r²SCAN+rVV10 run on K2Cu2HfTe4 (potassium copper hafnium telluride) (C222) finished: net magnetization = 0.00 μ_B/atom
DFT-PBEsol run on Ge3Sn3N8 (R-3m) finished: calculated band gap Eg = 0.50 eV
optB88-vdW run on CdIn intermetallic (Fd-3m) finished: formation energy from the elements = 0.04 eV per atom
r²SCAN+rVV10 run on U2ScSb3As2 (I4/mmm) finished: largest atomic magnetic moment = 2.17 μB, saturation magnetisation μ_0M_s = 0.00 T, magnitude of the spin polarisation P at the Fermi energy = 0.0 %, ferromagnetic stabilization energy relative to the lowest competing magnetic order = -85 meV per magnetic atom
DFT-r2SCAN run on Sr2MgWO6 (I4/m) (remark: without LO-TO splitting) finished: maximum zone-center phonon frequency (no LO-TO splitting) = 853 cm-1; vs experiment: highest zone-centre phonon 857 cm⁻¹ (powder, Raman)
PBEsol+DMFT at 600 K with a fixed double counting, paramagnetic run on NaCo2S2 (sodium cobalt sulfide) (P-3m1), double counting: fixed, kelvin: 600 finished: DMFT-calculated electronic gap of the paramagnet = 0.0 eV, correlation-induced mass enhancement calculated with DMFT = 2.8, DMFT Sommerfeld coefficient Cel/T per formula unit = 28.9 mJ/(mol K²), maximum persistent local magnetic moment along one axis in the paramagnetic state (DMFT) = 1.1 μB, largest equal-time local moment ⟨m_z²⟩^(1/2) from dynamical mean-field theory (DMFT) = 1.77 μB
DFT-r2SCAN run on RbOsO3 (rubidium osmium oxide) (P63/mmc) finished: volume per atom = 13.9 Å³ per atom
MACE-MPA-0 (machine-learned potential) run on ZrTi2HfN4 (zirconium titanium hafnium nitride) (P4mm) finished: lowest Γ-point phonon frequency excluding acoustic modes (imaginary reported as negative) = 110.0 cm-1